Computed values

crystal  symmetry  method  volume per atom [Å3/atom]  experiment
CsPbSb  Imm2  r2SCAN meta-GGA  43.3  -
Lu4O4TeSe  P4/mmm  rev-vdW-DF2  17.4  -
BaGa3SCl3  Pm-3m  r²SCAN+D3  28.4  -
Hf4CN2  I4/mmm  DFT-LDA  13.0  -
Hf3Ge  Pm-3n  PET-OMAD-S (machine-learned potential)  19.4  -
ThNi2Si2  I4/mmm  r2SCAN meta-GGA  15.8  volume = 15.87 Å³/atom (diffraction)
AgNO  C2/m  r²SCAN+rVV10  12.8  -
protactinium pentafluoride  R32  r2SCAN meta-GGA  20.6  -